DFT results

According to DFT-LDA, SnO2 (space group P-3m1) has a mean atomic volume of 12.9 Å^3/atom. In experiments on SnO2 (P42/mnm), the volume is 11.91 Å³/atom (diffraction).